Formula; Space group; Case; measured; Theory; Remark; Calculated band gap [eV]
MgTiAu₂; P6₃/mmc; -; -; v2-sregTM; -; 0.00
CuSbSe₃; Cmc2₁; -; -; r2SCAN+rVV10; -; 0.00
Mn₂CoGa; F-43m; +2.4% biaxial strain in the (001) plane; unstrained Mn2CoGa (F-43m): band gap = 0 eV (metallic, no gap); r²SCAN; -; 0.00
Cs3RbZn2Sn2; Pm; -; -; HSE; -; 0.93
InGaSSe₂; -; ultrathin sheet, two layers, turned 180°, Se over Ga; -; HSE06+D3(BJ); doubtful: the run may have ended in a false, metastable or unconverged electronic or spin state; 0.26
Be₄Mg₂SeTe₅; Cm; at 3 GPa; -; HSE; -; 2.81
Sr₂BiCuO₆; C2/m; -; -; HSE; -; 2.06
Li₂AuSn₂; I4₁/amd; (001) face, 4.9 Å film; -; BEEF-vdW; -; 0.00
Mn₃Al₂Si₃; P-1; -; -; HSE; -; 0.00
AlSb; F-43m; on the r2SCAN+rVV10 structure; band gap = 1.62 eV (cubic, 298 K); G0W0 from HSE06; -; 2.09
CuMn₂InS₄; I-42m; -; -; PBEsol+DMFT; -; 1.44
MgAl₄SiP₆; I2₁2₁2₁; -; -; HSE; -; 2.18
TiTa₂N₂; R-3m; -; -; r²SCAN; -; 0.00
V2OF5; P1; -; -; HSE; -; 2.64
AuSbSe; Cm; -; -; HSE; -; 0.00
LiMg₁₄InSeS₁₅; Cm; -; -; HSE; -; 3.89
Po₃AsP; P2/c; +2.25% biaxial strain in the (100) plane, other dimensions held; -; HSE06+D3(BJ); -; 0.00
CdInSbSe; R3m; -; -; TASK; -; 0.80
AgSbSe; Pnma; (010) face, 4.3 Å film; -; r²SCAN; -; 0.52
N; P-1; +0.75% uniaxial strain along [010]; N2 (Pa-3): optical gap = 8.5 eV (film, 6 K, VUV absorption); r2SCANh; -; 8.41
SmGa; Cmcm; -; -; r²SCAN; 4f levels left out; 0.00
AgCuAl₂Se₄; I-4; -; -; HSE; -; 2.23
beta-PdBi₂; -; -; band gap = 0 eV (β, a metal, no gap); r2SCAN+rVV10; -; 0.00
ω-Ta; -; -; Ta (phase not stated): band gap = 0 eV (a metal, no gap); HSE; -; 0.00